Calculated properties

When 1T-ZrSe2 in P-3m1 is calculated with optB86b-vdW, the volume per atom is 25.1 A^3/atom.
When CaLaO4B in R32 is calculated with r²SCAN, the formation energy per atom is -3.31 eV per atom.
When InSe doped to 10^17.3 cm⁻³ with cadmium and grown at 650 °C with the anion chemical potential a fraction 0.67 of the way from the anion-poor to the anion-rich limit is calculated with r2SCAN, the log₁₀ of the free-hole density nh in cm⁻³ is 17.19, the log₁₀(compensating charge density/cm⁻³) is 15.92, the log10 of the solubility limit in cm⁻³ is 18.27 and the thermodynamic supersaturation is -0.230 eV.
We ran HSE on PdCsBr3 in Pm-3m and found that its volume per atom is 29.3 A^3/atom.
When ZnRbSb2 in P21/c (temperature: 300) is calculated with Boltzmann equation in PET-MAD, on a structure that the potential relaxed and DFT didn't, the average κL at room temperature (MLIP, BTE) is 0.41 W/(m K), the highest principal lattice thermal conductivity at room temperature from the Peierls–Boltzmann equation with a machine-learned force field is 0.64 W/(m K), the κL along the lowest-κ direction at room temperature (MLIP, BTE) is 0.24 W/(m K), the max-to-min anisotropy ratio of the phonon thermal conductivity at room temperature from BTE calculations with a machine-learned force field is 2.67, the orientation-averaged phonon thermal conductivity at room temperature excluding phonon-isotope scattering (BTE with MLIP force constants) is 0.41 W/(m K) and the mode-averaged relative phonon linewidth ⟨Γ/ω⟩ (MLFF + BTE, 300 K) is 4.0 %.
We ran GGA-PBEsol on zinc-blende AlP in F-43m and found that its volume per atom is 20.5 A^3/atom.
We ran r²SCAN on Cu3Si in I4/mmm and found that its bulk modulus B0 is 164 GPa.
We ran GGA-PBE on B2 RuAl in Pm-3m (at 12 GPa) and found that its density of electronic states g(E) within roughly 0.2 eV on either side of the Fermi level is 0.758 states/eV per atom and its mean magnitude of the group velocity on the Fermi surface is 5.752 10⁵ m/s.
When Al2Ru3Ti in P-3m1 is calculated with GGA-PBEsol, the wavenumber of the lowest-lying optical phonon at the Brillouin zone centre (negative if imaginary) is 176.4 cm-1, the basal-plane ρe-ph at room temperature is 14.12 μΩ cm, the phonon contribution to the c-axis resistivity at room temperature is 17.42 μΩ cm, the EPC constant λ is 0.268 and the electron mean free path at room temperature is 8.125 nm.
When a 2D form of 1T-hafnium diselenide in P-3m1 (4 monolayers) is calculated with PBE0@PBE, the CBM depth below vacuum is 4.45 eV.
When hcp hafnium in P63/mmc (+4.5% [0001]/[11-20] shear strain) is calculated with GGA-PBE, the wavenumber of the lowest-lying optical phonon at the Brillouin zone centre (negative if imaginary) is 74.89 cm-1.
We ran HSE on NbBiBa2O6 in Fm-3m and found that its computed Eg is 3.25 eV. When NbBiBa2O6 (double perovskite, R-3) is measured, the band gap is 2.8 eV (film, 300 K, UV-vis-NIR absorption).
We ran GGA-PBE on Ru2HfSc in P4/mmm and found that its density of electronic states g(E) within roughly 0.2 eV on either side of the Fermi level is 0.450 states/eV per atom and its mean magnitude of the group velocity on the Fermi surface is 6.123 10⁵ m/s.
We ran r²SCAN on Ag2SmGe2 in I4/mmm (remark: 4f levels left out) and found that its computed Eg is 0.00 eV.
We ran r²SCAN on BiTi8O7 in Cmmm and found that its ρ_calc is 5.89 g/cm³, its energy above the lowest-energy combination of other phases is 29 meV/atom, its cohesive energy (E_coh) is 6.18 eV per atom and its DOS(EF) is 0.44 per eV per atom.
When AgLiCs2H4 in F-43m is calculated with HSE, the computed direct gap Eg^dir is 4.07 eV and the ρ_calc is 4.12 g/cm³.